First-principles data

We ran r²SCAN+rVV10 on Rb3Ac2NpS6 (No. 12) and found that its energy above hull (E_hull) is 6 meV per atom, its cohesive energy Ec is 4.89 eV/atom, its volumetric mass density is 5.05 g cm⁻³ and its formation enthalpy with spin-orbit coupling is -2.072 eV/atom.

Experimentally, ZrN (Fm-3m) has an electron–phonon coupling constant of 0.627 (by McMillan's formula from the critical temperature). When rock-salt ZrN (Fm-3m) is calculated with DFT (r2SCAN), the dimensionless electron–phonon coupling λel-ph is 0.839 and the electron mean free path (EMFP) at 300 K is 4.785 nm.